r²SCAN gives La2Zn3Ga5 (Ibam, #72) a heat of formation of -0.59 eV atom⁻¹.

r2SCAN+U predicts that AgCuNi2F8 (Cmmm) has a heat of formation of -1.91 eV atom⁻¹.

PBEsol gives scheelite calcium tungstate a heat of formation of -2.69 eV atom⁻¹. Experimentally, it has a formation enthalpy of -1645 kJ/mol (298 K, Barin's thermochemical tables).

PBEsol gives GaGeSb2 (R-3m) a heat of formation of 0.06 eV atom⁻¹.

r2SCAN+U gives nickel gallate (Cm, #8) a heat of formation of -1.93 eV atom⁻¹.

SCAN predicts that MgV2Pt3Ge3 (Imm2) has a heat of formation of -0.78 eV atom⁻¹.

r²SCAN gives CsBaVO4 (Pnma, #62) a heat of formation of -2.86 eV atom⁻¹.

r²SCAN predicts that ErAgW2O8 (C2/m) has a heat of formation of -2.49 eV atom⁻¹.

r²SCAN gives copper germanium sulfide (Cmc21, #36) a heat of formation of -0.40 eV atom⁻¹. In experiments on Cu2GeS3 (Cc), the formation enthalpy is -214 kJ/mol (by electromotive force measurements).

HSE06 gives K2Ge2F4ICl (Pm) (remark: doubtful: it includes the strain energy of another functional's geometry) a heat of formation of -2.05 eV atom⁻¹.

r²SCAN gives CuSn2As3 (Cc, #9) a heat of formation of -0.10 eV atom⁻¹.

r2SCAN+U+rVV10 gives C10H22CoN4O16P4 (P-1, #2) a heat of formation of -0.91 eV atom⁻¹.

mBEEF predicts that InLaPt2Al2 (P-3m1, #164) has a heat of formation of -0.97 eV atom⁻¹.

r²SCAN predicts that La2Al17 (R-3m, #166) has a heat of formation of -0.18 eV atom⁻¹.

r²SCAN gives PdAu (I41/amd, #141) a heat of formation of -0.11 eV atom⁻¹.

PBEsol gives Li2Y6N7 (R-3m, #166) a heat of formation of -1.51 eV atom⁻¹.

r2SCAN+U gives W3O8 (Cmmm, #65) a heat of formation of -2.01 eV atom⁻¹. As measured, W3O8 (phase not stated) has a formation enthalpy of -2270 kJ/mol.

r²SCAN gives RhH3 (P4/nmm, #129) a heat of formation of 0.04 eV atom⁻¹.

rev-vdW-DF2 predicts that Hf6TeSe3 (Amm2, #38) (remark: doubtful: it includes the strain energy of another functional's geometry) has a heat of formation of -0.86 eV atom⁻¹.

r²SCAN gives SrMg6Ag6 (Immm, #71) a heat of formation of -0.17 eV atom⁻¹.

HSE06 gives Cd2MgHg2ZnS6 (Cm, #8) a heat of formation of -0.76 eV atom⁻¹.

r²SCAN gives Be2SiS4 (I-4, #82) a heat of formation of -0.97 eV atom⁻¹.

r²SCAN gives Mg3Ni2Ir3B (P-62m) a heat of formation of -0.30 eV atom⁻¹.

r²SCAN gives NbTcO4 (I41md, #109) a heat of formation of -2.31 eV atom⁻¹.

r²SCAN gives Ba2Pt3AuZn4 (P-4m2) a heat of formation of -0.66 eV atom⁻¹.

PET-OMat-S (machine-learned potential) gives In3N2As (I4/mmm, #139) a heat of formation of 0.46 eV atom⁻¹.

r²SCAN predicts that magnesium gallium selenide (I-42m, #121) has a heat of formation of -0.92 eV atom⁻¹.

PBE0 gives Cs2RbTaO4 (R-3) a heat of formation of -2.26 eV atom⁻¹.

r2SCAN+U predicts that K4MnNp3O12 (Im-3m, #229) has a heat of formation of -2.69 eV atom⁻¹.

r²SCAN predicts that lead hydroxide (Cm, #8) has a heat of formation of -1.07 eV atom⁻¹. Experimentally, Pb(OH)2 (phase not stated) has a formation enthalpy of -515.9 kJ/mol, or -1.069 eV/atom (298 K).

PBEsol gives CsLi2N (P1, #1) a heat of formation of -0.15 eV atom⁻¹.

PBEsol predicts that MgLaNi2As2 (P-3m1, #164) has a heat of formation of -0.81 eV atom⁻¹.